Crystal, Symmetry, System, Functional, Remark, Result, lab value
CoS2, Pa-3, -, r2SCAN meta-GGA, -, "Drude plasma frequency 2.52 eV; vF,rms 3.19 ×10⁵ m/s; λ × ρ0 30.4 ×10⁻¹⁶ Ω m²; spin polarisation of the current 100 %", -
C20H10ClFN2O, P-1, -, HSE06 hybrid DFT, -, calculated lowest direct bandgap 2.15 eV; calculated band gap with SOC 2.15 eV, -
YTi5, P-62m, -, r2SCAN meta-GGA, -, net magnetization 0.00 Bohr magnetons per atom, -
hexagonal AsCZr2, P63/mmc, -, r2SCAN meta-GGA, -, EFG Vzz (Zr) -1.11 ×10²¹ V/m²; Zr-site field-gradient asymmetry parameter 0.00; magnitude of CQ(Zr) 4.72 MHz; highest nuclear quadrupole resonance frequency of zirconium 1.42 MHz; EFG Vzz (C) 0.15 ×10²¹ V/m²; C-site field-gradient asymmetry parameter 0.00, -
B8 BaO, -, starting from the P63/mmc structure, DFT (PBEsol), -, volumetric mass density 6.412 g cm⁻³; mean distance to the closest neighbouring atom 2.711 Å; lattice parameter a 3.745 Å; cell length c 6.537 Å; shortest Ba–X distance (X any atom) 2.711 Å, "BaO (rock salt, Fm-3m): density = 5.992 g/cm³ (298 K, X-ray density)"
rhombohedral AuCs8In8Tl3, R-3c, -, r2SCAN meta-GGA, -, formation energy -0.29 eV/atom, -
triclinic In3S4, P-1, -, DFT (PBEsol), -, electronic density of states near the Fermi level (within about 0.4 eV) 0.203 states/eV per atom, -
monoclinic CuMgMn3O8, C2/m, -, r2SCAN+U, -, ⟨μ_spin(Cu)⟩ including induced moments 1 Bohr magnetons, -
orthorhombic Cl4LiMgNa, Imma, -, r2SCAN meta-GGA, -, average QTAIM atomic volume of Na 8.5 Å^3; average QTAIM atomic volume of Li 4.0 Å^3; average QTAIM atomic volume of Mg 5.7 Å^3; average QTAIM atomic volume of Cl 33.8 Å^3, -
Ca2Mg(BO3)2, C2/m, -, r2SCAN meta-GGA, -, electron effective mass me* at 9° from the (001) normal 0.79 m₀; electron effective mass along [010] 1.1 m₀; effective electron mass at 9° to the a direction 1.2 m₀, -
rhombohedral CsO8Se2Tl, R-3, -, r2SCAN meta-GGA, -, EFG Vzz (Se) -5.70 ×10²¹ V/m²; Se-site field-gradient asymmetry parameter 0.00, -
monoclinic O8Te3Zn2, C2/c, -, PBE0, -, formation energy -1.18 eV/atom, "formation enthalpy = -1722 kJ/mol (powder, 298.15 K, acid-solution calorimetry in 5 N HCl)"
orthorhombic AlP2Rb3, Ibam, -, r2SCAN+rVV10 shifted to the HSE06 gap, -, refractive index for 589 nm light polarised parallel to the a-axis 3.00; refractive index nb at 589 nm 2.84; refractive index for 589 nm light polarised parallel to the c-axis 2.72, -
monoclinic Ca2O12Si4Zr, P21/m, -, r2SCAN meta-GGA, -, CBM effective mass 3.20 m₀, -
hexagonal Ba3IrLaO9Ru, P63mc, -, r2SCAN meta-GGA, -, ruthenium 4d occupation number per atom 5.6; centre of gravity of the occupied Ru 4d states with respect to the top of the valence band -5.07 eV; iridium 5d occupation number per atom 6.6; centre of gravity of the occupied Ir 5d states with respect to the top of the valence band -3.81 eV; oxygen 2p occupation number per atom 4.9; centre of gravity of the occupied O 2p states with respect to the top of the valence band -3.53 eV, -
trigonal Cd2I6Mn, P-31m, -, r2SCAN+U+rVV10, -, V/N 35.3 Å³/atom, -
orthorhombic Al2CaS2Se2, Cccm, -, r2SCAN meta-GGA, -, relative change in cell parameter a (%) for a relative volume change of 1% 0.16; Δb/b (%) per 1% ΔV/V 0.42; Δc/c (%) per 1% ΔV/V 0.42, -
monoclinic K2S2SeTh, C2/m, "substitutional N impurity at the S site (N(S)), at the defect's most favorable μ limit", r2SCAN+rVV10 with HSE06 band edges, further charges may be stable, formation energy for EF in the middle of the band gap 1.49 eV, -
trigonal Te, -, substitutional Sb atom (Sb(Te)), HSE06 hybrid DFT, -, (0/1-) level relative to the valence band maximum 0.00 eV, -
trigonal BiMg2SbSr, P3m1, -, r2SCAN+rVV10 and r2SCAN, -, "k²_max (thickness-shear mode) 0.0 %; highest e31,f under substrate clamping 0.01 C/m²; maximum energy harvesting figure of merit 0 GPa", -
rhombohedral NiO12Ra4Re2, R-3m, -, r2SCAN+U, -, ΔE_hull 0.0 meV per atom; volumetric mass density 9.20 g cm⁻³; heat of formation with spin-orbit effects included -2.467 eV/atom, -
orthorhombic MgO3Zn2(001) surface, Immm, -, r2SCAN meta-GGA, -, surface energy per unit area 0.92 J/m2, -
hexagonal NdO4P(21-30) surface, -, "terminated by O (out of Nd2P2O2) over NdPO3 (out of NdPO6), O, NdPO2 (out of Nd2P2O2), O, NdPO5 (out of NdPO6) and O, from the bulk band edges", r2SCAN meta-GGA, 4f levels left out, valence band maximum below the vacuum level 7.81 eV, -
tetragonal AsBPt6Sr2, I4mm, -, r2SCAN meta-GGA, -, formation energy -0.74 eV/atom, -